Simulation summary

According to HSE06, the lithium chromium zirconium sulfide Li2CrZr2S6 (C2/m, No. 12) has a calculated band gap of 0.00 eV.
According to HSE06, Co6OF11 (Cm, No. 8) has a calculated band gap of 2.72 eV.
According to HSE06, the terbium holmium chloride TbHoCl6 (C2, No. 5) (remark: 4f levels left out) has a calculated band gap of 5.95 eV.
According to GW (G₀W₀@r2SCAN), ordered AgAlTe0.5Se1.5 (C2, No. 5) has a calculated band gap of 2.49 eV.
At the r2SCAN level, the rubidium lithium titanium sulfide RbLiTiS3 (C2/c, No. 15) shows a calculated band gap of 1.43 eV.
At the r2SCAN+SOC level, ordered HgS0.5Se0.25Te0.25 (Amm2, No. 38) (constrained to the Cd4S2SeTe lattice) (remark: doubtful: so small a gap may close between the k-points) shows a calculated band gap of 0.04 eV.
At the HSE06 level, the cesium technetium fluoride CsTcF5 (Imma, No. 74) shows a calculated band gap of 3.54 eV.
According to BEEF-vdW, CsClF (I4/mmm, No. 139) has a calculated band gap of 3.02 eV.
At the HSE06 level, Zn2BaCs2Se3S (Cm, No. 8) shows a calculated band gap of 2.59 eV.
At the HSE06 level, Ca2NiTaO6 (P21/m) shows a calculated band gap of 0.30 eV.
At the HSE12s level, the cobalt zirconium silicide Co2ZrSi2 (I4/mmm, No. 139) (-2% [100] uniaxial strain) shows a calculated band gap of 0.00 eV.
At the HSE06 level, VW intermetallic (Pm-3m, No. 221) shows a calculated band gap of 0.00 eV.
According to HSE06, Cs4SrCaMg2Bi4 (Fmm2) has a calculated band gap of 1.08 eV.
According to GW (G₀W₀@PBE), cadmium diphosphide (Pna2_1, No. 33) (-0.5% [010] uniaxial strain) has a calculated band gap of 2.01 eV. When unstrained CdP2 (P43212) is measured, the band gap is 2.02 eV (single crystal, 293 K).
According to HSE06, the copper indium oxide Cu2In2O5 (Pna2_1, No. 33) has a calculated band gap of 2.46 eV.
According to HSE06, MnZnTeO6 (P-31c, No. 163) has a calculated band gap of 3.81 eV.
At the HSE06 level, orthorhombic perovskite GaYO3 shows a calculated band gap of 5.82 eV.
At the vdW-DF3-opt1 level, Zn2Sn2PBi2Sb (P1) shows a calculated band gap of 0.00 eV.
According to HSE12, Ag3PdNi intermetallic (P2/m, No. 10) has a calculated band gap of 0.00 eV.
At the HSE06 level, Li8Mg3CdSi4Te16 (P-4) shows a calculated band gap of 2.50 eV.
According to HISS, tetragonal bilayer strontium ruthenate (biaxial ε_∥ = +2%, (110) plane) has a calculated band gap of 0.00 eV.
According to HSE06, CaMgPb (Pnma) has a calculated band gap of 0.00 eV.
At the GW (G₀W₀@r2SCAN) level, Al2GeO5 (Pnnm) shows a calculated band gap of 7.14 eV.
According to HSE06, Bi12AuGa11O48 (C2/m) has a calculated band gap of 0.00 eV.
At the r2SCAN+D3(BJ) level, diantimony trioxide (P2_1/c, No. 14) (biaxial ε_∥ = -3.6%, (010) plane) (remark: doubtful: it relaxed to a cell whose proportions differ from the given one's by over 8%) shows a calculated band gap of 2.74 eV. When unstrained Sb2O3 (senarmontite, Fd-3m) is measured, the band gap is 4.2 eV.
According to r2SCAN+U, the europium neptunium oxide EuNpO4 (R-3m, No. 166) has a calculated band gap of 0.00 eV.
At the r2SCAN level, LaPdIn6 intermetallic (P4/mmm, No. 123) shows a calculated band gap of 0.00 eV.
According to HSE06, the (100) tellurium dioxide surface (Ima2, No. 46) (10.4 Å thick film) (remark: doubtful: the cells may differ in a second way, such as a distortion that only some of them made, so their differences needn't come from the stated change) has a calculated band gap of 3.71 eV. Experimentally, TeO2 (P41212) has an optical gap of 3.69 eV (from a Tauc plot for an indirect gap, at room temperature, by diffuse reflectance, on a powder).
At the HSE06 level, LaAuGa2 intermetallic (R-3m, No. 166) (biaxial ε_∥ = -1.5%, (0001) plane) shows a calculated band gap of 0.00 eV.
According to r2SCAN, NbV2Ir3 intermetallic (P4/mmm, No. 123) has a calculated band gap of 0.00 eV.
At the HSE06 level, RuSn3Cu8Se4S8 (Cm, No. 8) shows a calculated band gap of 0.68 eV.
At the mTASK level, AcScTeO6 (P312) shows a calculated band gap of 4.88 eV.